## cubanite (CuFe2S3) (Pnma)
r2SCAN results
remark: without LO-TO splitting
highest-frequency Γ mode without LO–TO splitting: 398 cm⁻¹

## trigonal CuP₃Si₂ (#144), carriers: electrons
HSE06 with spin-orbit coupling where it matters, at 300 K results
electron density-of-states effective mass (HSE06): 1.56 m_e

## trigonal Bi₄Mg₅Sr (#164)
HSE06 with spin–orbit coupling results
intrinsic a-axis thermopower at 600 K: -157 μV/K
intrinsic a-axis thermopower at 900 K: -136 μV/K
undoped c-axis Seebeck coefficient at 300 K: 81 μV/K
undoped c-axis Seebeck coefficient at 600 K: 72 μV/K
undoped c-axis Seebeck coefficient at 900 K: 77 μV/K

## β-GaN, biaxial ε∥ = -1.6%, (001) plane
SCAN results
calculated energy band gap: 2.3 eV
experimental value: unstrained GaN (sphalerite, F-43m): band gap = 3.27 eV

## Sr2MnPt4Sb3 (P-4m2)
r2SCAN results
minimum Pt–Sb interatomic distance: 2.63 angstrom
minimum Mn–Pt interatomic distance: 2.64 angstrom
minimum Sr–Pt interatomic distance: 3.47 angstrom

## trigonal O₂Rb₆Se (#157)
r2SCAN+rVV10 results
largest phonon frequency in the Brillouin zone: 315 cm⁻¹
maximum ωLO(Γ): 308 cm⁻¹
mean vibrational frequency: 116 cm⁻¹
Debye temperature θD from the average phonon frequency: 222 K
maximum phonon gap width Δω_max: 28 cm⁻¹
zero-point vibrational energy: 21.5 meV per atom

## (101)-oriented tetragonal Au₂Mn surface (#139), outermost layer a half-occupied layer of Au, subsurface Au
r2SCAN results
vacuum work function: 4.7 eV

## monoclinic HoO₁₂P₄Rb (#14)
r2SCAN results
hole effective mass at 5° from the a axis: 21 m_e
m*h,b: 34 m_e

## monoclinic Fe₂Ga₄Zr₃ (#12)
r2SCAN results
density of states at the Fermi level: 0.46 per eV per atom

## spinel CdCr₂S₄ (#227)
r2SCAN results
G: 34.5 GPa
Young's modulus of elasticity: 91.6 GPa
Poisson's ratio (μ): 0.33
ρ: 4.21 g/cc
bulk modulus −V(∂P/∂V): 89.3 GPa
universal anisotropy index A^U: 0.65
experimental value: density = 4.26 g/cm³ (spinel, X-ray)

## hexagonal FrNpS₂ (#194)
r2SCAN+rVV10 results
net spin moment: 0.0 μB/atom

## orthorhombic O₃SrTc (#62)
r2SCAN results
largest local moment: 1.49 μ_B
magnetization: 0.00 T
energy by which FM order is favored over the best competing order: -349 meV per magnetic atom
experimental value: ordered moment = 2.13 μB (orthorhombic perovskite, for Tc, 4 K)

## hexagonal AsC₂InSc₄ (#187)
r2SCAN results
bulk elastic modulus: 100 GPa

## tetragonal Al₂CTe (#122)
MACE-MPA-0 (machine-learned potential) results
formation energy: -0.2 eV atom⁻¹

## trigonal Co₃Ga₂Mn (#164), [11̄00] axis strained uniaxially by -1.2%
PBEsol results
remark: doubtful
DOS spin polarization near EF: 39.97 %

## cubic Fe₄PtZr (#216)
r2SCAN results
logarithmic derivative of the magnetic moment with respect to volume: 0.79
bulk modulus −V(∂P/∂V): 170 GPa

## ZrS3 on GaSe
r2SCAN+rVV10 with HSE06 band edges results
remark: this method failed a lab check: barrier for holes
valence band discontinuity ΔEv (positive if higher in GaSe): 0.284 eV

## GdBi2O4I (P4/mmm)
r2SCAN results
me*: 0.24 m_e

## hexagonal Al₃Pd₂Y (#191)
PBEsol results
lowest zone-center optical phonon frequency (negative if imaginary): 113.1 cm⁻¹
e-ph resistivity at 300 K (I ∥ ab): 19.68 uOhm cm
300 K lattice-scattering resistivity along c: 11.32 uOhm cm
EPC constant λ: 0.424
mean free path of electrons at 300 K: 9.815 nm

## orthorhombic F₆Os
r2SCAN+rVV10 results
atomic volume: 13 Å³/atom
experimental value: volume = 14.16 Å³/atom (diffraction)

## rhombohedral La₂MgN (#160)
r2SCAN+rVV10 results
G: 22.0 GPa
Young's modulus of elasticity: 56.5 GPa
Poisson's ratio (μ): 0.29
ρ: 5.04 g/cc
bulk modulus −V(∂P/∂V): 44.3 GPa
universal anisotropy index A^U: 0.18

## tetragonal Cu₂SnY₂ (#127)
r2SCAN results
Vzz(Sn): 6.38 ×10²¹ V/m²
asymmetry parameter η of the Sn EFG tensor: 0.00

## cubic InAs(110)/tetragonal BaZrN₂(001) interface
r2SCAN+rVV10 results
work of separation (WoS): 0.730 J m⁻²
closest atomic contact across the interface: 2.18 angstrom
interface dipole (ID): 2.63 eV

## bixbyite In₂O₃, biaxial ε∥ = +2.4%, (001) plane
PBEsol results
remark: doubtful
εs: 12

## I4/mmm VNi3(101) on Fd-3m La2Hf2O7(110)
r2SCAN+rVV10 results
remark: this method failed a lab check: work of separation
work of separation (WoS): 1.59 J m⁻²

## 4H-SiC (P63mc), interstitial Pd
r2SCAN with HSE06 band edges results
remark: further charges may be stable
(2+/+) thermodynamic transition level above the valence band edge: 0.40 eV
(2+/+) thermodynamic transition level below the conduction band edge: 2.74 eV
(+/0) thermodynamic transition level above the valence band edge: 1.16 eV
(+/0) thermodynamic transition level below the conduction band edge: 1.98 eV

## triclinic CN₄O₂Rb (#2)
HSE06 results
net spin moment: 0.0 μB/atom

## rhombohedral BrGdH₂ (#166)
HSE06 results
calculated band gap of the monolayer: 2.55 eV

## amorphous W57Cu43
r2SCAN results
remark: a learned potential made the glass; the alloy has partly unmixed; some cells are partly ordered; this method failed its lab check
thermal conductivity at 300 K: 5.46 W/(m K)
κe at 300 K: 4.88 W/(m K)
κph at 300 K: 0.59 W/(m K)

## CdZnSe2 (Pmn21)
r2SCAN and r2SCAN+rVV10 results
remark: signs depend on the cell's orientation
purely electronic Pockels coefficient r33: 2.66 pm/V
purely electronic Pockels coefficient r13: -1.12 pm/V
purely electronic Pockels coefficient r23: -1.08 pm/V
purely electronic Pockels coefficient r51: -1.11 pm/V
purely electronic Pockels coefficient r42: -1.09 pm/V

## orthorhombic Ga₄PdPtY₂ (#38)
r2SCAN results
colour parameter L*: 77
a* (CIELAB colour): 2
CIELAB b*: 4
C* value in CIELAB color space: 4

## cubic C₃HfSc₃ (#214)
r2SCAN+rVV10 results
G: 100 GPa
Young's modulus of elasticity: 238 GPa